First-principles data

compound; symmetry; system; method; remark; result; experiment
Hf3Pt2Si3; Cmcm, #63; -; r²SCAN; -; average volume per atom 16.4 A^3/atom; -
BiSbSe3; Pnma, #62; -; r2SCAN+rVV10 shifted to the HSE06 gap; -; "RI (long-wavelength limit) 3.77; ε∞ 14.2; index of refraction at 589 nm 5.08; static electronic birefringence 0.309; Δn at 589 nm 0.650; absorption threshold for vertical transitions at α = 1 μm⁻¹ 1.56 eV"; -
ScNi3; P63/mmc, #194; -; r²SCAN; -; "Ni NQCC (absolute value) 5.19 MHz; highest zero-field quadrupole resonance frequency of the Ni nuclei 2.95 MHz"; -
BaSr2Al; P4mm, #99; -; r²SCAN; -; magnetic moment 0.00 μ_B/atom; -
InMo3Se3; P63/m, #176; -; r²SCAN; -; incompressibility 40 GPa; -
BaSnSi2O6; Cmcm; at 600 K; r²SCAN; -; "phonon frequency at 50% of cumulative κ_lat (grain size 100 nm) 71 cm⁻¹; phonon frequency at 90% of cumulative κ_lat (grain size 100 nm) 661 cm⁻¹"; -
La6FeCl11; C2/m, #12; -; r2SCAN+rVV10; -; E_form -2.36 eV atom⁻¹; -
NiCd3O4; Pmmm; -; HSE12s; -; calculated Eg 1.51 eV; -
rock-salt HfN; Fm-3m, #225; -; GW (G0W0@PBE); -; calculated Eg 0.00 eV; band gap = 0 eV (a metal, no gap)
Sr8In2Ge; C2/m; -; r²SCAN; metallic, and in good metals electrons carry most of the heat; "B/G ratio 1.53; longitudinal sound velocity vL 3.18 km/s; transverse acoustic velocity 1.88 km/s; average elastic wave velocity vm 2.08 km/s; θD 182 K; glass limit of κ_lat 0.33 W/(m·K)"; -
CsGaHP3O10; P2/c; -; r²SCAN; -; incompressibility 48 GPa; -
SiS2-type BeI2; -; fluorine on the iodine site; DD-RSH-CAM; -; "(0/2-) CTL above the VBM 5.18 eV; (0/2-) CTL below the CBM 0.71 eV"; -
Sc2Pt2Zn; P4/mbm, #127; -; r²SCAN; -; "DOS at the Fermi level (SOC included) 0.65 per eV per atom; E_coh with spin-orbit coupling 4.96 eV atom⁻¹"; -
cubic Hf3N4; I-43d, #220; -; r²SCAN; signs depend on the cell's orientation; electro-optic coefficient r41 0.91 pm/V; -
Fr2NaMgF6; Fm-3m, #225; -; r²SCAN; -; magnetic moment 0.10 μ_B/atom; -
NaUF5·H2O; P21/c, #14; -; r2SCAN+U; -; "hull distance 2 meV/atom; crystallographic density Dx 5.37 g/cm3"; -
YAu2Si2; I4/mmm; -; PBEsol + spin-orbit coupling; -; "relative increase in electrical resistivity with temperature at 300 K 0.36 % per K; electrical resistivity at 77 K 3.5 μΩ-cm; 300 K resistivity of a 8 nm line along the most conductive of the three axes 35 μΩ-cm; electronic mean free path λ at T = 300 K weighted by contribution to the current 9.5 nm; τ_Drude (300 K) 11 fs; electronic thermal conductivity κe at 300 K estimated using the Wiedemann-Franz law 39 W/(m·K)"; -
Zr3O; P6322, #182; at 600 K; r²SCAN; -; "median mean free path of heat-carrying phonons 16 nm; median speed of heat-carrying phonons 2.5 km/s; median lifetime of heat-carrying phonons 7.6 ps"; -
Fm-3m Xe(100) on I-42d CuPN2(101); -; -; r2SCAN+rVV10; -; "interfacial work of separation 0.350 J m-2; d_min (film–substrate) 2.65 angstrom; dipole potential step across the interface -0.967 eV"; -
ordered GaAs0.25Sb0.75; P-4m2, #115; neutral antimony vacancy (site 1 of 2), 32-atom cell, from the pure elements; HSE; doubtful: it includes the strain energy of another functional's geometry; energy of formation 3.33 eV; -
SrAlTcO5; C2/c; -; r²SCAN; -; "hull distance 60 meV/atom; cohesive energy per atom 5.81 eV atom⁻¹; crystallographic density Dx 4.74 g/cm3"; -
Ti4NbIr; C2/m, #12; -; r²SCAN; -; "rigidity modulus 61.0 GPa; Young's modulus (Y) 162 GPa; Poisson's ratio 0.33; crystallographic density Dx 8.09 g/cm3; modulus of hydrostatic compression 155 GPa; A^U 0.08"; -
WHf2O6; C2, #5; -; LDA; doubtful: it includes the strain energy of another functional's geometry; E_form -2.81 eV atom⁻¹; -
SrP2; P21/c, #14; at 300 K; r²SCAN; -; "lattice thermal conductivity along the a axis within a single 100 nm grain 1.2 W/(m·K); lattice thermal conductivity along the b axis within a single 100 nm grain 0.92 W/(m·K); lattice thermal conductivity along the c axis within a single 100 nm grain 1.1 W/(m·K)"; -
Zn12As7Te2; C2/m, #12; -; GGA-PBEsol; -; magnetic moment 0.00 μ_B/atom; -
CuGaCr4Se8; F-43m, #216; -; r²SCAN; -; calculated Eg 0.00 eV; -
amorphous Al2MgO4; -; oxygen interstitial, mean over sites; HSE; "this method missed its lab check; a learned potential made the glass"; "unrelaxed charge transition level from E_VBM, +1 → 0 in the +1 geometry 3.10 eV; vertical transition level (+1 → 0), depth below the conduction band minimum 2.10 eV; unrelaxed charge transition level from E_VBM, -1 → -2 in the -1 geometry 4.03 eV; vertical transition level (-1 → -2), depth below the conduction band minimum 1.18 eV"; -
YSc2NiCu2Al3; Amm2, #38; -; r²SCAN; -; incompressibility 100 GPa; -
B5H11; P21/c, #14; -; r2SCAN+rVV10; -; "hole band mass in a direction inclined at 2° to [100] 2.2 mₑ; mh* along b 3.2 mₑ; hole effective mass at 2° from the normal to the ab plane 8.7 mₑ"; -
Nb3B4; Immm, #71; -; r²SCAN; -; "C_abs/V of a small sphere in water (400–700 nm) 14 μm²/μm³; C_abs/V of a small sphere in water (700–1350 nm) 5.6 μm²/μm³"; -
P63/mmc Sc2O2S(0001) on R-3m Bi2Se3(0001); -; -; r2SCAN+rVV10; -; "interfacial work of separation 0.278 J m-2; d_min (film–substrate) 3.06 angstrom; dipole potential step across the interface -0.120 eV"; -
Hf3Pd2Ga4; C2/m; -; r²SCAN; -; "hafnium 5d occupation number per atom 3.0; centroid of the occupied Hf 5d PDOS (EF = 0) -2.50 eV; palladium 4d occupation number per atom 9.1; centroid of the occupied Pd 4d PDOS (EF = 0) -3.97 eV; gallium 4s occupation number per atom 1.0; centroid of the occupied Ga 4s PDOS (EF = 0) -7.20 eV"; -